Formula  Space group  observed  Theory  Directionally averaged linear coefficient of thermal expansion (CTE) at 300 K [ppm/°C]  Grüneisen parameter at 300 K  C_p(300 K) [J/(mol K)]  Standard entropy at 298.15 K [J/(mol K)]
CsCl-type CaPd  Pm-3m  -  LDA  17.02  1.809  49.84  82.32
Ti2TaB6  R-3m, No. 166  -  PBEsol  4.756  1.382  137.25  97.65
silver indium ditelluride chalcopyrite (AgInTe2)  -  linear thermal expansion coefficient = 5.5 10⁻⁶/K  PBEsol  5.461  0.597  97.56  189.40
rock-salt strontium monotelluride (SrTe)  -  -  PBE  16.56  1.503  50.12  94.06
rock-salt potassium bromide (KBr)  -  linear thermal expansion coefficient = 38.5 10⁻⁶/K (rocksalt), Grüneisen parameter = 1.49 (283 K), heat capacity = 52.3 J/(mol K) (298 K), standard entropy = 22.93 cal/(mol K) (NaCl type, 298 K)  PET-OMAD-S (machine-learned potential)  42.44  1.638  52.16  97.68
CaMg3O4  Pm-3m  -  PET-OMAD-S (machine-learned potential)  13.93  1.901  163.20  140.00
B3P2N  Imm2  -  PBEsol  3.492  0.917  81.42  50.610
NiAl (nickel monoaluminide)  R-3m, No. 166  NiAl (CsCl type, Pm-3m): standard entropy = 12.93 cal/(mol K) (298 K); NiAl (Pm-3m): linear thermal expansion coefficient = 15 10⁻⁶/K, heat capacity = 10.984 cal/(mol K) (298 K)  PET-OMAD-S (machine-learned potential)  14.24  2.100  45.94  53.68
Ba2TeS  P4/mmm, No. 123  -  PET-OMAD-S (machine-learned potential)  22.23  2.255  102.24  191.96
Pd2Rb3CsC4  Cm, No. 8  -  PBEsol  20.49  1.177  215.7  367.6
Hg3CdS4  P-43m, No. 215  -  PBEsol  2.972  0.352  187.28  334.64
Nb3V  Fm-3m  -  PBEsol  7.648  1.679  100.12  137.60
fcc gold (Au)  -  linear thermal expansion coefficient = 14.2 10⁻⁶/K (fcc, 293 K), Grüneisen parameter = 3.1 (close-packed), heat capacity = 25.4 J/(mol K) (298.15 K, evaluated compilation), standard entropy = 47.4 J/(mol K) (298.15 K, evaluated compilation)  PBEsol  14.56  3.191  25.73  48.02
L12 Pd3Cu  -  -  PBEsol  11.02  2.201  99.60  137.80
zinc-blende gallium monophosphide (GaP)  -  linear thermal expansion coefficient = 4.89 10⁻⁶/K (300 K, handbook value), Grüneisen parameter = 0.76 (high-temperature value, thermal expansion), heat capacity = 44.1 J/(mol K) (zincblende, 298.15 K), standard entropy = 52.33 J/(mol K) (298 K)  PBEsol  4.925  0.700  43.76  52.42
calcite-type magnesium carbonate (MgCO3)  -  linear thermal expansion coefficient = 11 10⁻⁶/K (calcite type, mean, one-third of volume expansion), Grüneisen parameter = 1.4 (magnesite, macroscopic thermodynamic value), heat capacity = 76.1 J/(mol K) (298 K), standard entropy = 65.7 J/(mol K) (magnesite, 298.15 K)  PET-OMAD-S (machine-learned potential)  9.665  1.151  76.30  65.25
LaCsS2  R-3m, No. 166  -  PET-OMAD-S (machine-learned potential)  15.71  1.420  98.24  167.76
B4PN3  Cm, No. 8  -  PET-OMAD-S (machine-learned potential)  3.167  1.012  90.64  48.240
FeNbAs  F-43m, No. 216  -  PET-OMAD-S (machine-learned potential)  6.738  1.454  68.79  80.04
antifluorite Mg2Ge  Fm-3m  linear thermal expansion coefficient = 15 10⁻⁶/K (300 K, quoted from Chung et al.), Grüneisen parameter = 1.38 (high-temperature value, thermal expansion), heat capacity = 16.62 cal/(mol K) (298 K), standard entropy = 86.7 J/(mol K) (298 K)  PET-OMAD-S (machine-learned potential)  20.49  1.669  71.79  91.71
RhAgMg2  Fm-3m, No. 225  -  LDA  14.49  1.904  95.40  127.68
AlScN2  P4/mmm, No. 123  -  LDA  10.43  2.419  74.68  59.88
Cd3ZnS4  P-43m, No. 215  -  PET-OMAD-S (machine-learned potential)  4.773  0.555  184.56  275.68
NaCl-type barium monoselenide (BaSe)  -  standard entropy = 89.6 J/(mol K) (298 K)  PBE  15.56  1.530  50.08  93.62